{"compound": "Cs2AcU3O12", "space_group": "R-3m", "method": "r2SCAN", "ΔHf [eV/atom]": -3.07}
{"compound": "trigonal TlCrTeO₆", "space_group": "No. 163", "method": "r2SCAN", "ΔHf [eV/atom]": -1.42}
{"compound": "monoclinic ordered MgZn₂Sb₀.₅As₁.₅", "space_group": "No. 8", "method": "HSE06", "remark": "doubtful: it includes the strain energy of another functional's geometry", "ΔHf [eV/atom]": -0.36}
{"compound": "orthorhombic SnSi₂Ge₃", "space_group": "No. 36", "method": "HSE06", "remark": "doubtful: it includes the strain energy of another functional's geometry", "ΔHf [eV/atom]": 0.08}
{"compound": "Ta4Nb2C5N", "space_group": "Cm", "method": "SevenNet-l3i5 (machine-learned potential)", "ΔHf [eV/atom]": -0.34}
{"compound": "TaNiRhZn", "space_group": "F-43m", "method": "r2SCAN", "ΔHf [eV/atom]": -0.38}
{"compound": "monoclinic Sr₁₉In₂Sn₁₉O₄₀", "space_group": "No. 5", "method": "HSE06+D3", "ΔHf [eV/atom]": -2.00}
{"compound": "orthorhombic BaGe₂F₆", "space_group": "No. 71", "method": "OFR2", "remark": "doubtful: it includes the strain energy of another functional's geometry", "ΔHf [eV/atom]": -2.46}
{"compound": "rhombohedral WPt₂Al₄", "space_group": "No. 166", "method": "optB88-vdW", "remark": "doubtful: it includes the strain energy of another functional's geometry", "ΔHf [eV/atom]": -0.61}
{"compound": "cubic TaRuFeIn", "space_group": "No. 216", "method": "PBEsol", "ΔHf [eV/atom]": -0.17}
{"compound": "rhombohedral BiCrO₃", "space_group": "No. 161", "method": "PBEsol", "ΔHf [eV/atom]": -1.61}
{"compound": "monoclinic NaCu₂MnCl₆", "space_group": "No. 15", "method": "r2SCAN+U", "ΔHf [eV/atom]": -1.23}
{"compound": "orthorhombic PrIn₂Cl₅", "space_group": "No. 62", "method": "r2SCAN+rVV10", "ΔHf [eV/atom]": -1.88}
{"compound": "orthorhombic Pt₂Ni", "space_group": "No. 71", "system": "ferromagnetic order", "method": "r2SCAN", "ΔHf [eV/atom]": -0.07}
{"compound": "monoclinic La₄PdN", "space_group": "No. 15", "method": "r2SCAN", "ΔHf [eV/atom]": -0.71}
{"compound": "monoclinic CoGeS₄", "space_group": "No. 10", "method": "r2SCAN+rVV10", "ΔHf [eV/atom]": -0.33}
{"compound": "rhombohedral CsNdTe₂", "space_group": "No. 166", "method": "r2SCAN+rVV10", "ΔHf [eV/atom]": -1.69}
{"compound": "triclinic C₁₀H₄O₄Pb", "space_group": "No. 2", "method": "r2SCAN+rVV10", "ΔHf [eV/atom]": -0.33}
{"compound": "tetragonal NbRhAu", "space_group": "No. 107", "method": "r2SCAN", "ΔHf [eV/atom]": -0.36}
{"compound": "Li2TiCl6", "space_group": "R-3", "method": "r2SCAN+rVV10", "ΔHf [eV/atom]": -2.00}
{"compound": "orthorhombic TaCu", "space_group": "No. 63", "method": "OFR2", "ΔHf [eV/atom]": 0.11}
{"compound": "marcasite-type OsSb₂", "method": "r2SCAN", "ΔHf [eV/atom]": -0.06, "experiment": "formation enthalpy -22.2 kJ/mol (powder, high-temperature direct synthesis calorimetry)"}
{"compound": "skutterudite IrAs₃", "method": "r2SCAN+rVV10", "ΔHf [eV/atom]": -0.49}
{"compound": "tetragonal MoAlSi", "space_group": "No. 107", "method": "r2SCAN+rVV10", "ΔHf [eV/atom]": -0.32}
{"compound": "rhombohedral BiTlF₆", "space_group": "No. 148", "method": "PBEsol", "remark": "doubtful: it relaxed to a cell whose proportions differ from the given one's by over 8%", "ΔHf [eV/atom]": -2.09}
{"compound": "MgCdHg2Se4", "space_group": "P3m1", "system": "P3m1 order with 30% unlike pairs", "method": "r2SCAN", "ΔHf [eV/atom]": -0.67}
{"compound": "orthorhombic PtAu", "space_group": "No. 65", "method": "mBEEF", "ΔHf [eV/atom]": 0.05}
{"compound": "monoclinic Ta₅Ag", "space_group": "No. 12", "method": "PET-OMAD-S (machine-learned potential)", "ΔHf [eV/atom]": 0.15}
{"compound": "cubic Mg₂Si", "space_group": "No. 225", "method": "optB88-vdW", "ΔHf [eV/atom]": -0.21, "experiment": "formation enthalpy -63.59 kJ/mol, or -0.2197 eV/atom (cubic)"}
{"compound": "orthorhombic YAg₄Ga₂", "space_group": "No. 65", "method": "r2SCAN", "ΔHf [eV/atom]": -0.27}
{"compound": "NiAs-type ScTe", "method": "r2SCAN", "ΔHf [eV/atom]": -1.34}
{"compound": "rhombohedral Sc₂In₂BN₅", "space_group": "No. 160", "method": "PET-OMat-S (machine-learned potential)", "ΔHf [eV/atom]": -0.28}